Q: What does r²SCAN give for Rh2Al9 (P21/c) (at 300 K)?
A: The 100 × F_cubic/F_harmonic at classical thermal displacements is 17, the percentage of the inverse lifetime of heat-carrying phonons due to four-phonon collisions is 13 and the wave-like tunneling share of κ_L in percent is 16.

Q: What does r2SCAN+rVV10 give for ordered Mg0.25Hg0.25Zn0.5Te (I-4, No. 82)?
A: The shear modulus G is 18 GPa and the elastic modulus is 48 GPa.

Q: What does r2SCAN+rVV10 give for a film of TiN(100) on CaCd2Sb2(10-11)?
A: The minimum atom–atom distance between film and substrate is 2.54 Å and the interfacial dipole energy is -0.588 eV.

Task: estimate the r²SCAN result for ZrSnO4 (C2/c, No. 15) (at a temperature of 300 K).
Answer: κ_L ∥ a (within one 100 nm grain) 5.7 W/(m·K), κ_L along b in a single 100 nm grain 3.4 W/(m·K) and grain-interior phonon thermal conductivity parallel to c at 100 nm grain size 4.8 W/(m·K)

Task: estimate the r²SCAN result for BaH6F8 (P-62c, No. 190).
Answer: hole effective mass along [001] 15 m0

Task: estimate the GGA-PBEsol result for Zr4SnC2Sb (Amm2, No. 38).
Answer: V/N 18 A^3/atom

Task: estimate the GGA-PBEsol result for wurtsalt ZnZrN2.
Answer: static dielectric constant κ 36

Task: estimate the r²SCAN result for Ba2AuIn2 (C2/m, No. 12).
Answer: worst-axis resistivity scaling figure of merit ρ_0 × λ 47.3 ×10⁻¹⁶ Ω m²

Task: estimate the r²SCAN result for a neutral Si vacancy in Ge2SiN4 (P21/m, No. 11).
Answer: change in net spin moment caused by a single vacancy 0.00 μB

Task: estimate the r²SCAN result for Ba2TiVS6 (P-3m1, No. 164).
Answer: principal EFG component V_zz at the S site 3.34 ×10²¹ V/m², η_Q(S) 0.51, abs(C_Q) for S 5.61 MHz and max. NQR freq. (S) 2.92 MHz

Measurements on NbO2 (I41/a) find a formation enthalpy of -795 kJ/mol, or -2.747 eV/atom (298 K).
Task: estimate the HSE result for α-NbO2 (I41/a).
Answer: formation energy from the elements -2.6 eV/atom

Task: estimate the r²SCAN result for La8Si5As (I-4).
Answer: C16 -0.4 GPa

Task: estimate the r²SCAN result for Hf6RuSn2 (P-62m).
Answer: spectral reflectance R(λ) at 450 nm 45 %, spectral reflectance R(λ) at 550 nm 50 %, spectral reflectance R(λ) at 633 nm 51 % and spectral reflectance R(λ) at 650 nm 52 %

In the lab, undoped Li2O (Fm-3m) shows an optical gap of 6.6 eV (optical absorption).
Q: What does HSE give for Cd substituting for Li in Li2O (Fm-3m) (1 in 32)?
A: The theoretical largest energy gap near the Fermi level is 4.012 eV, the theoretical occupied-unoccupied gap is 1.165 eV, the total spin magnetic moment of the cell is 1 μB and the maximum local spin moment is 0.129 μB.

Q: What does HSE give for ZnF2·H2O (Cmcm, No. 63)?
A: The theoretical direct gap E_g^dir is 6.23 eV.

Q: What does MS-B86bl give for ordered ZrGa0.75Al0.25 (Pmm2, No. 25)?
A: The formation energy from the elements is -0.6 eV/atom.

Task: estimate the r2SCAN+U+rVV10 result for CH10Cl3MnNO2 (P21/c).
Answer: electron effective mass m* 0.58 m0

Task: estimate the r2SCAN + SOC result for TiVO3 (R3c, No. 161).
Answer: μ_orb of V (spins ∥ c) -0.027 μB and local orbital moment on V for spin quantisation along the a axis -0.024 μB

Task: estimate the HSE06 + SOC result for conduction electrons in Sr2NH (R-3m, No. 166).
Answer: absolute Seebeck coefficient S(T = 600 K) at doping level N = 1e+18 cm⁻³ -640 μV K⁻¹, absolute Seebeck coefficient S(T = 600 K) at doping level N = 1e+19 cm⁻³ -442 μV K⁻¹, absolute Seebeck coefficient S(T = 600 K) at doping level N = 1e+20 cm⁻³ -250 μV K⁻¹ and absolute Seebeck coefficient S(T = 600 K) at doping level N = 1e+21 cm⁻³ -97 μV K⁻¹

Task: estimate the GGA-PBEsol result for ordered GeS0.25Se0.25Te0.5 (R3m, No. 160).
Answer: lowest ω_opt(Γ) (< 0 if imaginary) 37.73 1/cm

Task: estimate the r²SCAN result for Ge2N (P-1, No. 2).
Answer: volumetric mass density 5.12 g/cm³, decomposition energy (negative if stable) 88 meV per atom and cohesive energy (E_coh) 4.19 eV/atom

Q: What does mBEEF give for HfSn4S8Se2 (P3m1, No. 156)?
A: The direction-averaged hole mass m_h (harmonic mean) is 0.356 m0.

Q: What does SevenNet-l3i5+D3(BJ) (machine-learned potential) give for Sc7InN8 (I4/mmm)?
A: The elastic stiffness constant C44 is 133.1 GPa, the Poisson's ratio ν_H in the Hill approximation is 0.234, the polycrystalline longitudinal elastic wave velocity v_l is 8.879 km/s, the transverse acoustic velocity v_T in polycrystalline form is 5.229 km/s and the θ_D from the mean sound velocity is 766.0 K.

Task: estimate the r2SCAN with HSE06 band edges result for interstitial Ca in orthorhombic CaTiO3 (Pnma) (in the growth that favours it most) (remark: By its imaginary polar vibration the perfect crystal would distort at 0 K, and these numbers are for the undistorted form).
Answer: ΔE_f(q = +2) with the Fermi energy at the VBM -3.15 eV and ΔE_f(q = 0) with the Fermi energy at the VBM 4.69 eV